First-principles data

Mg₂Ru₂Sn, (100) thin film, about 10 Å thick (on the ordered crystal's own axes) by PBEsol+DMFT → Sommerfeld coefficient γ 23.620 mJ/(mol K²)
Bi₂LaPd₈ [Immm] by r2SCAN → convex hull distance ΔE_hull 104 meV/atom, cohesive energy of the solid 4.12 eV/atom, density of states at the Fermi level 0.41 per eV per atom, γ_band 10.7 mJ/(mol K²), D_calc 11.25 g cm⁻³, formation enthalpy with spin-orbit coupling -0.326 eV/atom
In₂NY₆ [Fm3̄m] by r2SCAN → convex hull distance ΔE_hull 61 meV/atom, cohesive energy of the solid 4.57 eV/atom, density of states at the Fermi level 0.81 per eV per atom, γ_band 17.19 mJ/(mol K²), D_calc 5.62 g cm⁻³
Ge₂Ta₂Y [I4/mmm] by r2SCAN → convex hull distance ΔE_hull 46 meV/atom, cohesive energy of the solid 6.16 eV/atom, density of states at the Fermi level 0.30 per eV per atom, γ_band 3.55 mJ/(mol K²), D_calc 10.2 g cm⁻³, formation enthalpy with spin-orbit coupling -0.601 eV/atom
AsLa₅Te₄ [I4/mmm] by r2SCAN+rVV10 → convex hull distance ΔE_hull 22 meV/atom, cohesive energy of the solid 5.27 eV/atom, density of states at the Fermi level 0.57 per eV per atom, γ_band 13.5 mJ/(mol K²), D_calc 6.47 g cm⁻³, formation enthalpy with spin-orbit coupling -1.843 eV/atom
SiTa₂ [I4/mcm] by r2SCAN → V(300 K) 16.11 Å3/atom, mass density at 300 K 13.40 g cm⁻³, static bulk modulus B_0 228 GPa, bulk modulus at 0 K 226 GPa, bulk modulus at 300 K 224 GPa, heat capacity at constant pressure (T = 300 K) 68.4 J/(mol K) [observed: density = 13.54 g/cm³ (tetragonal, theoretical density)]
GaNiPt₂ [P4/mmm] by PBEsol+DMFT → Sommerfeld coefficient γ 17.652 mJ/(mol K²)
NbSbTi₂ [P4/mmm] by PBEsol+DMFT → Sommerfeld coefficient γ 7.832 mJ/(mol K²)
Ni3Sn [P63/mmc] by PBEsol+DMFT → Sommerfeld coefficient γ 7.092 mJ/(mol K²) [observed: Sommerfeld coefficient = 9 mJ/(mol K²) (from the heat capacity, on a polycrystal)]
MnNb₃S₆ [P6₃22] by r2SCAN → heat capacity C_v at 50 K 33 J/(mol K), heat capacity C_v at 100 K 102 J/(mol K), heat capacity C_v at 200 K 187 J/(mol K), heat capacity C_v at 298 K 218 J/(mol K), heat capacity C_v at 600 K 241 J/(mol K), heat capacity C_v at 1000 K 246 J/(mol K)
O₈Sn₃Zr [Pmn2₁] by r2SCAN, quasi-harmonic to first order, at constant pressure, with the electrons' part, if any → constant-pressure heat capacity C_p at 300 K computed with the r2SCAN functional 226 J/(mol K)
GeHf₂O₈Zr [I4̄2m] by r2SCAN → 50 K vibrational entropy 14 J/(mol K), 100 K vibrational entropy 53 J/(mol K), 200 K vibrational entropy 140 J/(mol K), 298 K vibrational entropy 218 J/(mol K), 600 K vibrational entropy 394 J/(mol K), 1000 K vibrational entropy 538 J/(mol K)